| compound | symmetry | case | expt. | functional | remark | result |
|---|---|---|---|---|---|---|
| tetragonal TiV2Pd9 | P4/mmm | - | - | r²SCAN | - | density of electronic states at ε_F 0.55 per eV per atom |
| trigonal TiSi2NbC4 | P3m1 | - | - | SOGGA | - | density of states N(E) averaged over approximately E_F ± 0.4 eV 0.270 states/eV per atom |
| orthorhombic MgGa2SnN4 | Pmn21 | (2 1 0) facet | - | r2SCAN+rVV10 | - | γ_surf 1.9 J m-2 |
| a-AlN | - | Mg(Al) defect, mean over sites | - | HSE06 | this method missed its lab check in oxides; a learned potential made the glass; only 3 of 6 sites gave a value | vertical trap level above the valence band edge for q = 0 → -1 2.05 eV; vertical transition level (0 → -1), depth below the conduction band minimum 1.47 eV |
| monoclinic Pb4Ge7C5 | Pm | at 5 GPa | - | PBEsol | - | V/N 18 Å³/atom |
| orthorhombic MgGeP2 | Pna21 | - | - | r²SCAN | - | minimum optical phonon frequency ω_min at the Γ point (imaginary modes negative) 81.84 cm^-1; mean clamped-ion dielectric constant 8.252; orientationally averaged refractive index in the long-wavelength limit 2.873 |
| α-Al2O3 | R-3c | F on O's site next to F on O's site | - | r²SCAN | - | (+2/0) CTL above the VBM 5.88 eV; (0/−2) CTL above the VBM 6.96 eV |
| monoclinic C14H16MnN2O6 | P21/c | - | - | r2SCAN+rVV10 | - | principal EFG component V_zz at the N site -7.90 ×10²¹ V/m²; EFG asymmetry parameter η at the N site 0.23; N NQCC (absolute value) 3.90 MHz; highest NQR transition frequency for N 3.15 MHz; principal EFG component V_zz at the Mn site -2.06 ×10²¹ V/m²; EFG asymmetry parameter η at the Mn site 0.36 |
| MgO | Fm-3m | Al on Mg's site next to F on O's site | - | HSE06 | - | metastable (+2/+1) CTL above the VBM 6.03 eV; metastable (+2/+1) CTL below the CBM 0.52 eV; metastable (+1/0) CTL above the VBM 5.80 eV; metastable (+1/0) CTL below the CBM 0.74 eV |
| TiRh3 | Pm-3m | (110) surface, ending in half a plane of Rh over TiRh | - | r²SCAN | - | mean in-plane tensile surface stress 1.6 N/m |
| triclinic Ti6PdN | P-1 | - | - | r²SCAN | - | ρλ along the worst axis 25.5 ×10⁻¹⁶ Ω m² |
| triclinic PtS4F | P-1 | - | - | r2SCAN + spin-orbit coupling | - | Seebeck coefficient along the most conductive principal axis at 900 K without doping 329 uV/K; intrinsic Seebeck coefficient along the least conductive principal axis at 900 K -421 uV/K |
| Hf2TeO6 | P-1 | - | - | r2SCAN+rVV10 | - | calculated band gap 2.8 eV |
| hexagonal CaMg2 | P63/mmc | - | volume 28.62 Å³/atom (diffraction) | r2SCAN+D4 | - | V/N 28 Å³/atom |
| triclinic RbSb2Po4 | P-1 | - | - | r2SCAN+rVV10 with HSE06 band edges | - | p-type Fermi-level pinning energy relative to the valence band maximum -0.01 eV |
| tetragonal LaNiRhSbAs | P4/nmm | - | - | r²SCAN | - | elastic stiffness C11 177 GPa; elastic stiffness C12 80.4 GPa; elastic stiffness C13 88.9 GPa; elastic stiffness C33 194 GPa; elastic stiffness C44 64.5 GPa; elastic stiffness C66 37.3 GPa |